Calculated properties

C6H14ClGdN10O7 [P-1] / r²SCAN+rVV10 / elastic constant (C45): 5.4 GPa / elastic constant (C46): -0.2 GPa / elastic constant (C56): -1.2 GPa
Mg6ZnMnO8 [P4/mmm] / r²SCAN+U / rms displacement at 298 K (O, c): 0.066 Å / rms displacement at 298 K (O, perpendicular to c): 0.067 Å
chalcopyrite AgGaS2, under biaxial strain of -0.8% in the (110) plane / PET-OMat-S (machine-learned potential) / volume: 22 Å³ per atom [observed: unstrained AgGaS2 (I-42d): volume 21.30 Å³/atom (diffraction)]
W2MoSe4S2 [P3m1] / r²SCAN and r²SCAN+rVV10 / highest polar longitudinal frequency: 425 cm-1
Ba2MgS3 [Pnma], electrons as charge carriers / r²SCAN + spin-orbit coupling / Seebeck coefficient at 300 K (doping 1e+18 per cm³): -405 μV/K / Seebeck coefficient at 300 K (doping 1e+19 per cm³): -215 μV/K / Seebeck coefficient at 300 K (doping 1e+20 per cm³): -68 μV/K
CuGeAsTe [R3m] / PET-OMAD-S (machine-learned potential) (remark: without LO-TO splitting) / highest zone-center phonon frequency: 243 cm⁻¹
PdPt2NiGe2 [P3m1], Ir substituting for Pt (next to 4 Ge, 3 Pd and 3 Pt), 1 in 12 / r²SCAN / substitution energy: 0.4 eV
RbPdPaS3 [Cmcm] / r²SCAN+rVV10 / nearest neighbours (Pd–S): 2.42 Å / nearest neighbours (Pa–S): 2.68 Å / nearest neighbours (Rb–S): 3.30 Å
NaRbS [P42/mmc] / PBEsol+D3 / formation energy: -1.2 eV per atom
TaAu [P4/nmm] / PBEsol / formation energy: -0.1 eV per atom
KSbO3 [R-3] / r²SCAN / calculated least direct gap: 3.80 eV / calculated band gap with spin-orbit coupling: 3.60 eV
Sr2Zn2O2SeS [P3m1] / r²SCAN / electrons per atom (filled shells, Zn 3d): 10 / band centre from the valence band top (filled shells, Zn 3d): -5.85 eV / electrons per atom (filled shells, O 2p): 5.4 / band centre from the valence band top (filled shells, O 2p): -1.69 eV / electrons per atom (filled shells, Se 4p): 5.3 / band centre from the valence band top (filled shells, Se 4p): -1.99 eV